First-principles data

SrAg2RhF8 (P2/m)
functional: r²SCAN
Curie temperature T_C: 92 K
mean-field ordering temperature: 125 K
Curie-Weiss temperature θ_CW: 125 K
magnon energy bandwidth: 115 meV

RbGeVTe3 (P2_1/m)
functional: r²SCAN+rVV10
Curie temperature T_C: 147 K
mean-field ordering temperature: 911 K
Curie-Weiss temperature θ_CW: 911 K
magnon energy bandwidth: 397 meV

V3OF11 (P2_1)
functional: r²SCAN+U+rVV10
Curie temperature T_C: 13 K
mean-field ordering temperature: 30 K
Curie-Weiss temperature θ_CW: -29 K
magnon energy bandwidth: 16 meV

Pd3Pt (Cmmm)
functional: r²SCAN
Curie temperature T_C: 236 K
mean-field ordering temperature: 295 K
Curie-Weiss temperature θ_CW: 295 K
magnon energy bandwidth: 672 meV

YCrSbO6 (P-31c)
functional: r²SCAN+U
Curie temperature T_C: 18 K
mean-field ordering temperature: 23 K
Curie-Weiss temperature θ_CW: 23 K
magnon energy bandwidth: 8.1 meV
spin-wave stiffness constant D: 27 meV Å²
exchange stiffness coefficient: 0.20 pJ/m

FeAuF6 (R-3)
functional: r²SCAN+U
Curie temperature T_C: 598 K
mean-field ordering temperature: 859 K
Curie-Weiss temperature θ_CW: -662 K
magnon energy bandwidth: 218 meV
spin-wave stiffness constant D: 605 meV Å²
exchange stiffness coefficient: 6.8 pJ/m

BaSrMgNbO6 (F-43m)
functional: r²SCAN
Curie temperature T_C: 134 K
mean-field ordering temperature: 183 K
Curie-Weiss temperature θ_CW: 183 K
magnon energy bandwidth: 901 meV

Bi2Cu5B4O14 (P-1)
functional: r²SCAN
Curie temperature T_C: 36 K
mean-field ordering temperature: 74 K
Curie-Weiss temperature θ_CW: 7.6 K
magnon energy bandwidth: 79 meV
spin-wave stiffness constant D: 228 meV Å²
exchange stiffness coefficient: 0.31 pJ/m

Na5TeO6 (C2/m)
functional: r²SCAN
Curie temperature T_C: 46 K
mean-field ordering temperature: 174 K
Curie-Weiss temperature θ_CW: 174 K
magnon energy bandwidth: 357 meV

Zn2CrV3O8 (R-3)
functional: r²SCAN+U
Curie temperature T_C: 69 K
mean-field ordering temperature: 141 K
Curie-Weiss temperature θ_CW: -116 K
magnon energy bandwidth: 37 meV
spin-wave stiffness constant D: 64 meV Å²
exchange stiffness coefficient: 0.52 pJ/m

V3Mo3Al2 (R32)
functional: r²SCAN
Curie temperature T_C: 63 K
mean-field ordering temperature: 73 K
Curie-Weiss temperature θ_CW: 73 K
magnon energy bandwidth: 164 meV

MnScO3 (P21/c)
functional: r²SCAN+U
Curie temperature T_C: 33 K
mean-field ordering temperature: 54 K
Curie-Weiss temperature θ_CW: 53 K
magnon energy bandwidth: 14 meV
spin-wave stiffness constant D: 15 meV Å²
exchange stiffness coefficient: 0.44 pJ/m
lab value: Curie-Weiss temperature -100 K (roughly, from the magnetic susceptibility)

SrMn(SeO4)2 (R-3)
functional: r²SCAN+U
Curie temperature T_C: 1.7 K
mean-field ordering temperature: 2.6 K
Curie-Weiss temperature θ_CW: 2.6 K
magnon energy bandwidth: 0.40 meV
spin-wave stiffness constant D: 0.93 meV Å²
exchange stiffness coefficient: 0.01 pJ/m

YNi4Rh (Cmmm)
functional: r²SCAN
Curie temperature T_C: 258 K
mean-field ordering temperature: 371 K
Curie-Weiss temperature θ_CW: 369 K
magnon energy bandwidth: 666 meV

Zr2CrCo3 (R-3m)
functional: r²SCAN
Curie temperature T_C: 528 K
mean-field ordering temperature: 757 K
Curie-Weiss temperature θ_CW: 751 K
magnon energy bandwidth: 513 meV

CaNiCoF6 (P42nm)
functional: r²SCAN+U
Curie temperature T_C: 44 K
mean-field ordering temperature: 68 K
Curie-Weiss temperature θ_CW: -62 K
magnon energy bandwidth: 17 meV
spin-wave stiffness constant D: 136 meV Å²
exchange stiffness coefficient: 0.47 pJ/m

Sr3BO5 (I4/mcm)
functional: r²SCAN
Curie temperature T_C: 118 K
mean-field ordering temperature: 261 K
Curie-Weiss temperature θ_CW: 253 K

Rb2CrO3 (C2/c)
functional: r²SCAN+U
Curie temperature T_C: 20 K
mean-field ordering temperature: 126 K
Curie-Weiss temperature θ_CW: 126 K
magnon energy bandwidth: 65 meV
spin-wave stiffness constant D: 12 meV Å²
exchange stiffness coefficient: 0.10 pJ/m

InMoO4 (Cmmm)
functional: r²SCAN+U
Curie temperature T_C: 12 K
mean-field ordering temperature: 76 K
Curie-Weiss temperature θ_CW: 76 K
magnon energy bandwidth: 100 meV
spin-wave stiffness constant D: 15 meV Å²
exchange stiffness coefficient: 0.08 pJ/m

TlAgMnBr5 (C2/c)
functional: r²SCAN
Curie temperature T_C: 203 K
mean-field ordering temperature: 289 K
Curie-Weiss temperature θ_CW: 289 K
magnon energy bandwidth: 66 meV

CaLa2Sc (P4/mmm)
functional: r²SCAN
Curie temperature T_C: 65 K
mean-field ordering temperature: 99 K
Curie-Weiss temperature θ_CW: 85 K
magnon energy bandwidth: 611 meV

LiV3I8 (R-3m)
functional: r²SCAN
Curie temperature T_C: 102 K
mean-field ordering temperature: 144 K
Curie-Weiss temperature θ_CW: 144 K

Y4Sn2Sb (I-42d)
functional: r²SCAN
Curie temperature T_C: 113 K
mean-field ordering temperature: 129 K
Curie-Weiss temperature θ_CW: 129 K
magnon energy bandwidth: 378 meV

FeInCrF6 (C2)
functional: r²SCAN+U
Curie temperature T_C: 7.3 K
mean-field ordering temperature: 26 K
Curie-Weiss temperature θ_CW: 25 K
magnon energy bandwidth: 8.0 meV